Simulation summary

crystal; symmetry; system; experimental value; theory; remark; formation energy from the elements [eV/atom]
Ba2CeWO6; P-1; -; -; r2SCAN+U; -; -3.08
BaRh2GeAs; I4mm; -; -; r2SCAN+SOC; -; -0.90
Pd5Pt; P-62m; -; -; MACE-MPA-0 (machine-learned potential); -; 0.01
LaLuH4; P4/nmm; 2/2 superlattice; -; PBEsol+SOC; doubtful: it includes the strain energy of another functional's geometry; -0.68
Mn2FeMoO6; P1; -; -; r2SCAN+U; -; -1.91
Y2PtAl; P4/mmm; -; -; HSE; doubtful: it includes the strain energy of another functional's geometry; -0.92
LaPt3Ga2; P6/mmm; -; -; r²SCAN; -; -1.01
Cs4Pa3USe12; Im-3m; -; -; r2SCAN+rVV10; -; -1.60
KGd(CO3)2; C2/c; -; -; r²SCAN; -; -2.29
Hg2Sn2SeTe3; C2/m; -; -; r²SCAN; -; -0.19
Ti0.5Nb0.5C; Fm-3m; randomly substituted solid solution; -; r²SCAN; -; -0.84
Ti3Mo5; Amm2; -; -; PET-OMat-S (machine-learned potential); -; -0.09
LaCoPN; P4/nmm; -; -; r²SCAN; -; -1.27
BiSeI (bismuth selenoiodide); Pnma; -; formation enthalpy -102.7 kJ/mol (powder, 298 K, EMF of concentration cells); r²SCAN; -; -0.48
In2Sb2Se3Te3; P1; -; -; PBEsol+D3(BJ); doubtful: it includes the strain energy of another functional's geometry; -0.21
MoFeIr2; P4/mmm; -; -; MACE-MPA-0 (machine-learned potential); -; -0.18
Hf2TiS3Se3; R3; -; -; MS2; doubtful: it includes the strain energy of another functional's geometry; -1.45
RhAuCu4; F-43m; -; -; HSE; -; 0.05
FeRh2In; Fm-3m; -; -; HSE; -; -0.60
Ni8Mg; I4/mmm; -; -; r²SCAN; -; 0.00
CaMgLuWO6; Cm; -; -; LDA; doubtful: it includes the strain energy of another functional's geometry; -3.06
Cs2CeCl8; C2/m; -; -; r2SCAN+rVV10; -; -1.98
Li2ZnGeSe4; Pc; -; -; GGA-PBEsol; -; -0.76
YbAgGe; P-62m; -; -; OFR2; -; -0.56
Ca9Sn3Si4O16I8; P1; -; -; r2SCAN+rVV10; -; -2.59
CaBiTaO5; Pbca; -; -; HSE; -; -2.50
ZrRhZn; Cmcm; -; -; r²SCAN; -; -0.73
MgZr4(PO4)6; Pc; -; -; r²SCAN; -; -2.97
Mg3Rh3Ge; R-3m; -; -; r²SCAN; -; -0.57
Ca4Al5Ge6; Cmc21; -; -; r²SCAN; -; -0.47
HgZn2S3; Fdd2; -; -; r2SCAN+rVV10; -; -0.71
Ga2S5; C2/m; -; -; rev-vdW-DF2; -; -0.39